First-principles data

Formula  Space group  Case  Method  Remark  Result  lab value
tetragonal In2AlAs3  I-4m2, No. 119  -  PBEsol  -  cell volume per atom 26.3 A^3/atom  -
rhombohedral CaLaOsAl  R3m, No. 160  -  r²SCAN  -  net magnetization 0.00 μB/atom  -
tetragonal rutile SnO2  -  -  PET-MAD-S 1.6 (machine-learned potential)  -  orientation-averaged phonon thermal conductivity at room temperature 42.86 W m-1 K-1; lattice thermal conductivity κ⊥ (normal to c) at room temperature 36.07 W m-1 K-1; lattice thermal conductivity parallel to c (300 K) 56.44 W m-1 K-1; κl,avg (300 K, no isotope scattering) 45.45 W m-1 K-1  thermal conductivity 30.3 W/(m K) (ceramic, 311 K, 98% SnO2, bulk density 6.62 g/cm3), thermal conductivity 55 W/(m K) (rutile, in the basal plane), thermal conductivity 51.4 W/(m K) (tetragonal, single crystal, along c, 298 K, laser flash)
orthorhombic BaAlH5  Pna21, No. 33  -  r²SCAN+rVV10  -  net magnetization 0.00 μB/atom  -
triclinic KMoCl4  P-1, No. 2  -  r²SCAN+rVV10  -  net magnetization 0.00 μB/atom  -
hexagonal KGeAsBr2  P-6m2, No. 187  at a pressure of 1.5 GPa  PBE  -  density of states N(E) averaged over approximately EF ± 0.2 eV 1.206 states/eV per atom  -
rhombohedral NaLi4NBr2  R-3m, No. 166  -  HSE06  -  calculated direct band gap 2.51 eV  -
Tl2HgTe2  Pbam  -  r²SCAN+rVV10  -  formation energy per atom -0.22 eV per atom  -
orthorhombic KCuS  Pnma, No. 62  -  HSE06  -  calculated direct band gap 3.00 eV  -
trigonal NaMnRuBr6  P312, No. 149  -  r²SCAN+U+rVV10  -  largest atom-resolved magnetic moment 4.55 μB; μ0M 0.00 T; lowest energy among non-FM spin configurations, referenced to FM -1.6 meV per magnetic atom  -
cubic CdIn2  Fm-3m, No. 225  -  LDA  -  density of states N(E) averaged over approximately EF ± 0.2 eV 0.370 states/eV per atom; ⟨vF⟩ 13.35 10⁵ m/s; polycrystalline shear modulus in the Voigt-Reuss-Hill approximation 6.61 GPa; VRH-averaged elastic modulus E 19.00 GPa; second-order elastic constant C11 57.24 GPa; second-order elastic constant C12 45.44 GPa  -
orthorhombic ThPt  Cmcm, No. 63  -  r²SCAN  -  degree of current spin polarization (negative when minority-spin dominated) 0.0 %; minimum plasma energy ħω_p over all directions 4.64 eV; intraband plasma frequency maximised over crystal directions 5.28 eV; ρ × λ 12.8 10⁻¹⁶ Ω m²; product of bulk resistivity and mean free path along the most favourable axis 11.8 10⁻¹⁶ Ω m²; ρλ along the worst axis 15.2 10⁻¹⁶ Ω m²  -
Ca3Ge2O4Te3  R3m  -  r²SCAN+rVV10  -  net magnetization 0.00 μB/atom  -
cubic HfRe  Pm-3m, No. 221  -  PBEsol  -  mass density 17.79 g cm⁻³; D(EF) 0.62 per eV per atom  -
monoclinic Co4AlP3  Pc, No. 7  -  r²SCAN  -  net magnetization 0.00 μB/atom  -
tetragonal Na4VO4Cl  P4/nmm, No. 129  -  PBE  -  mass density 2.41 g cm⁻³; energy relative to competing phases 147 meV/atom; atomization energy per atom 4.33 eV per atom  -
monoclinic MgCN2  C2/m, No. 12  -  PBEsol  -  compression modulus 104 GPa  -
TiN: the TiN(001) surface with 1 Hf, 1 N and 2 H added, structure 2adc39  -  -  Ours   (PBEsol)  -  energy change from the start -4.95 eV  -
trigonal KSn2H  P3m1, No. 156  -  r²SCAN with spin-orbit coupling  -  valley splitting Δv of the valence band edge at the r²SCAN level 0.000 meV  -
rhombohedral AgMn3CrSe5  R3m, No. 160  -  r²SCAN  the magnetic order is undecided  net magnetization 0.80 μB/atom  -
wurtzite BeSe  -  -  r²SCAN  -  hole effective mass (harmonic mean over directions) 0.457 m₀  -
Hf2CCl2  P-3m1  -  r²SCAN+rVV10  -  energy per unit area required to peel a layer from the bulk 17.9 meV/Å²  -
orthorhombic BiSeI  Pnma, No. 62  -  HSEsol  -  calculated Eg 2.17 eV  optical gap 1.32 eV (light polarised E perpendicular to c)
cubic K3ReH6  Fm-3m, No. 225  -  r²SCAN+rVV10  -  mass density 3.38 g cm⁻³; atomization energy per atom 2.61 eV per atom  -
Pd7Be  R3  -  r²SCAN  -  energy relative to competing phases 91 meV/atom; D(EF) 1.19 per eV per atom  -
Ba4MnCrO4(CO3)2  C2  -  r²SCAN+U+rVV10  -  mass density 5.35 g cm⁻³; energy relative to competing phases 43 meV/atom  -
tetragonal K2NaMgP  P4/nmm, No. 129  -  r²SCAN+rVV10  -  mass density 1.48 g cm⁻³; atomization energy per atom 2.11 eV per atom; D(EF) 0.267 per eV per atom  -
tetragonal LaRuSi3  I4mm, No. 107  -  PBE  -  cell volume per atom 18.4 A^3/atom  -
monoclinic Na3FeO2  C2/m, No. 12  -  r²SCAN  -  cell volume per atom 17.9 A^3/atom  -
trigonal GaAlSb2  P3m1, No. 156  -  PBE  -  cell volume per atom 30.1 A^3/atom  -
cubic Li3Bi  Fm-3m, No. 225  -  r²SCAN+rVV10  -  mass density 5.13 g cm⁻³; energy relative to competing phases -66 meV/atom; atomization energy per atom 2.47 eV per atom  density 4.98 g/cm³ (cubic)
A15 Nb3Rh  -  -  PBEsol  -  cell volume per atom 16.7 A^3/atom  volume 16.73 Å³/atom (diffraction)